First-principles data

1. Zr2O(11-20) [P-3m1], thickness t = 8.2 Å: LDA (remark: doubtful: it includes the strain energy of another functional's geometry) E_surf 2.04 J/m²
2. TbBS3 [Pna21]: r2SCAN shifted to the HSE06 gap RI at 589 nm (along a) 2.56, real part of the refractive index for E ∥ b at 589 nm 2.64, refractive index n in the crystallographic c direction at λ = 589 nm 2.64
3. Li3SmSb2 [P-3m1], Sb(i) defect, growth conditions giving the lowest defect formation energy: r2SCAN with HSE06 band edges (remark: further charges may be stable) ΔH_f (E_F = E_VBM + E_g/2) 3.33 eV
4. rock salt cadmium selenide, under uniaxial strain of +1.5% in the [001] direction: MS2 cell volume per atom 22.9 A^3/atom; vs lab value: unstrained CdSe (P63mc): volume 28.05 Å³/atom (diffraction)
5. K2WO4 (potassium tungstate) [C2/m]: r²SCAN C46 1.0 GPa
6. Ba2Mg3In4Al [P-4m2]: r²SCAN n(Al 3p) per atom summed over filled states 2.4, centroid of the occupied Al 3p PDOS (E_F = 0) -2.67 eV
7. CaIr3Ge2 [P6/mmm]: r²SCAN calculated bandgap 0.00 eV
8. Pt3Ge [I4/mcm], conduction electrons: HSE06+SOC thermoelectric power at 900 K and a carrier density of 1e+18 cm⁻³ 23 uV/K, thermoelectric power at 900 K and a carrier density of 1e+19 cm⁻³ 22 uV/K, thermoelectric power at 900 K and a carrier density of 1e+20 cm⁻³ 11 uV/K, thermoelectric power at 900 K and a carrier density of 1e+21 cm⁻³ -56 uV/K
9. Co2Cu [P-3m1]: r²SCAN Co 3d PDOS at E_F (states/eV/Co atom) 0.53, Cu 3d PDOS at E_F (states/eV/Cu atom) 0.13
10. Ba7AgAu4 [Cm]: r²SCAN EFG tensor eigenvalue V_zz for Ag -3.35 ×10²¹ V/m², quadrupole asymmetry parameter for silver 0.13
11. CaFe2Si2 [I4/mmm]: r²SCAN (remark: without LO-TO splitting) ω_max(Γ) 364 cm⁻¹
12. Ir32ZnAl31 [Im-3m]: r²SCAN net magnetic moment μ 0.00 μB per atom
13. Mg4Zn3Sn [P4/mmm]: r²SCAN ħω_p (intraband, unscreened) 8.52 eV, smallest principal Drude plasma energy ħω_p 8.20 eV, energy of the lowest plasmon mode 12.18 eV, quasi-static Q_LSPR (−ε_1/ε_2) at 633 nm 1.1, α_s (opaque sample) 17 %, T_vis of a 10 nm film 16 %
14. Pd4ZnO8 [R-3m]: LDA DOS near E_F (about ±0.4 eV) 0.553 states/eV per atom
15. MgCdZn2O4 [I-42m], conduction electrons: r2SCAN+SOC thermoelectric power at 300 K and a carrier density of 1e+18 cm⁻³ -305 uV/K, thermoelectric power at 300 K and a carrier density of 1e+19 cm⁻³ -130 uV/K, thermoelectric power at 300 K and a carrier density of 1e+20 cm⁻³ -36 uV/K
16. VAuGa [P-62m]: r²SCAN (remark: not the ground state) net magnetic moment μ 0.82 μB per atom
17. Ti2VGa [P42/mmc]: r²SCAN mean Bader basin volume V_Bader of Ti 12.9 Å^3, mean Bader basin volume V_Bader of V 14.9 Å^3, mean Bader basin volume V_Bader of Ga 21.5 Å^3
18. Cs2NaAlF6 [Fm-3m], neutral Na-on-Al antisite, 40-atom cell: GGA-PBEsol total spin moment m_s of the cell 2 μB, maximum local spin moment 0.212 μB
19. chalcopyrite BeSnP2: r²SCAN thermal pressure coefficient along the a axis at 300 K 1.2 MPa/K, temperature derivative of thermal pressure in the b direction at 300 K 1.2 MPa/K, temperature derivative of thermal pressure in the c direction at 300 K 1.3 MPa/K
20. YZrRu2 [Fm-3m]: r²SCAN n(Y 4d) per atom summed over filled states 2.2, centroid of the occupied Y 4d PDOS (E_F = 0) -2.21 eV, n(Zr 4d) per atom summed over filled states 2.8, centroid of the occupied Zr 4d PDOS (E_F = 0) -2.19 eV, n(Ru 4d) per atom summed over filled states 7.4, centroid of the occupied Ru 4d PDOS (E_F = 0) -1.91 eV
21. amorphous As42Sb6Se52: r2SCAN+rVV10 (remark: a learned potential made the glass) phonon heat capacity C_v(100 K) in the harmonic approximation 0.220 kJ/(kg K), phonon heat capacity C_v(150 K) in the harmonic approximation 0.261 kJ/(kg K), phonon heat capacity C_v(200 K) in the harmonic approximation 0.281 kJ/(kg K), phonon heat capacity C_v(250 K) in the harmonic approximation 0.291 kJ/(kg K), phonon heat capacity C_v(300 K) in the harmonic approximation 0.297 kJ/(kg K), phonon heat capacity C_v(400 K) in the harmonic approximation 0.304 kJ/(kg K)
22. SrAuIn2Ge [I4mm]: r²SCAN temperature coefficient of resistivity at 300 K 0.34 % per K, ρ(77 K) 3.8 uOhm cm, 8 nm wire resistivity at 300 K along the best of three axes 31 uOhm cm, current-weighted average electron MFP ⟨ℓ⟩ at 300 K 14 nm, Drude momentum relaxation time at 300 K 14 fs, electron thermal conductivity k_e at 300 K (WF law) 41 W/(m K)
23. V2Ru3Si [Cmmm]: r²SCAN net magnetic moment μ 0.27 μB per atom
24. LaRh2 (111) [Fd-3m]/HgCdTe2 (001) [P-4m2] [zincblende (100)] stack: r2SCAN+rVV10 d_min (film–substrate) 2.56 Å, interface dipole Δ -1.32 eV
25. La4NiGa [C2/c]: r²SCAN product of resistivity and electron mean free path along the least favourable axis 30.8 ×10⁻¹⁶ Ω m²
26. Fe3Co4Si [Im-3m]: r²SCAN max. atomic moment 3.11 μB, μ_0M_s 2.02 T, absolute spin polarisation at the Fermi level 10 %, energetic preference for ferromagnetism over the lowest-lying alternative ordering 197 meV per magnetic atom
27. PdInSn2 [P21/m]: r²SCAN Pd 4d PDOS at E_F (states/eV/Pd atom) 0.24, In 5s PDOS at E_F (states/eV/In atom) 0.14, In 5p PDOS at E_F (states/eV/In atom) 0.33, Sn 5s PDOS at E_F (states/eV/Sn atom) 0.12, Sn 5p PDOS at E_F (states/eV/Sn atom) 0.29
28. V3Mn2Fe [P-3m1], temperature: 300: r²SCAN r2SCAN BTE 4ph share of heat-carrying phonon scattering at T = 300 K 17.3 %, phonon mean free path at 50% cumulative lattice thermal conductivity at 300 K (BTE, r2SCAN) 78.1 nm
29. Ca3Zr2TaN6 [C2/m]: r²SCAN real part of the dielectric function at 633 nm 4.8, imaginary part of the dielectric constant at a wavelength of 633 nm 0.27
30. SnHg4Se2Te3 [R3m]: r²SCAN (remark: doubtful) DOS near E_F (about ±0.2 eV) 0.242 states/eV per atom
31. Mg2Ag3Ge [P63/mmc]: r²SCAN ħω_p (intraband, unscreened) 4.93 eV, smallest principal Drude plasma energy ħω_p 4.17 eV, energy of the lowest plasmon mode 11.21 eV, quasi-static Q_LSPR (−ε_1/ε_2) at 633 nm 0.48, α_s (opaque sample) 33 %, T_vis of a 10 nm film 17 %
32. Zr3Ga5 [Cmcm]: r2SCAN+SOC DOS near E_F (about ±0.4 eV) 0.350 states/eV per atom